Within r2SCAN, Cu₇P in Fm3̄m is found to have a volume-normalized absorption cross section of a small nanosphere in water (400–700 nm) of 19 μm²/μm³ and a volume-normalized absorption cross section of a small nanosphere in water (700–1350 nm) of 2.1 μm²/μm³. Within a dielectric-dependent hybrid + SOC, the β-(Al₀.₃₇₅Ga₀.₆₂₅)₂O₃/β-Al₁.₂₅In₀.₅Ga₀.₂₅O₃ heterojunction (substrate: β-Ga₂O₃(010)) (remark: this method failed a lab check: barrier for holes) is found to have a valence band discontinuity ΔE_v (positive if higher in β-(Al0.375Ga0.625)2O3) of 0.165 eV. Within vdW-DF3-opt2, the (110) surface of Ba4Sr3Ca2 in C2/m (12.5 Å film) (remark: doubtful) is found to have a D(E) averaged from about 0.2 eV below to about 0.2 eV above E_F of 1.418 states/eV per atom. Conduction electrons in ordered Ba₁.₅Ca₀.₅Ge in Ibam was studied in HSE06 + SOC, where its (S²σ/τ)_max at T = 600 K equals 17 ×10¹⁰ W/(m K² s) and its (S²σ/τ)_max at T = 900 K equals 26 ×10¹⁰ W/(m K² s). Within r2SCAN, WCu7 in Fm-3m (on the lattice of WCo7) is found to have a D(E) averaged from about 0.2 eV below to about 0.2 eV above E_F of 0.646 states/eV per atom, a spin polarization around the Fermi energy of -35.91 % and a highest spin moment of any atom of 0.826 μB. Within HSE06, the fluorine-hydrogen pair (Fᵢ–Hᵢ) in zinc-blende Si₀.₅Ge₀.₅ (long-range-ordered alloy) is found to have a total magnetic moment in charge state 0 of 0 μB. Within HSE06, α-GeTe is found to have a calculated minimum direct band gap of 0.97 eV, a calculated band gap with SOC of 0.63 eV and a calculated smallest direct gap including spin–orbit coupling (SOC) of 0.93 eV. Experiment gives it a band gap of 0.6 eV (distorted rock salt). A (101̄0)-oriented film of HfNbCSn (~8 Å thick, outermost Sn replaced by Ge) was studied in HSE06, where its calculated band-gap energy equals 0.00 eV. Within AM05, Rb3RhH6 in Fm-3m is found to have a min. optical phonon freq. at Γ (imag. as negative) of 81.80 cm-1. Within r2SCAN, Sr₂Pd₂Al₃ in C2/m is found to have a colour parameter L* of 74, a CIELAB a* of 4, a yellowness (b*) of 3 and a chroma (C*_ab) of 5. C10H18N8O14U in P-1 was studied in r²SCAN+rVV10, where its C24 equals 1.9 GPa, its C25 equals 2.1 GPa, its C26 equals 0.7 GPa, its C34 equals 1.9 GPa, its C35 equals -1.1 GPa and its C36 equals -1.4 GPa. LaGaSe₂ in P2₁ was studied in HSE06, where its min. optical phonon freq. at Γ (imag. as negative) equals 49.14 cm-1. Within r²SCAN+rVV10 with HSE06 band edges, hexagonal Ti (101̄0) deposited on monoclinic ZrO₂ (110) (remark: this method failed a lab check: a barrier's change between two metals on one substrate) is found to have a φ_Bn of 1.18 eV and a φ_Bp of 4.02 eV. Within MS-B86bl, Co₄ZrTaSi₄ in Cmmm is found to have a D(E) averaged from about 0.2 eV below to about 0.2 eV above E_F of 0.400 states/eV per atom. HfTaSi in P-62m was studied in r2SCAN, where its density ρ equals 12.27 g/cc, its nearest-neighbor distance averaged over all atoms equals 2.671 Å, its cell parameter a equals 7.011 Å, its c-axis length equals 3.695 Å and its average Ta-site bond length (4 nearest neighbors) equals 2.612 Å. Within linear response in r²SCAN, ErPtGa₅ in P4/mmm is found to have an EPC constant λ calculated with r2SCAN of 0.60.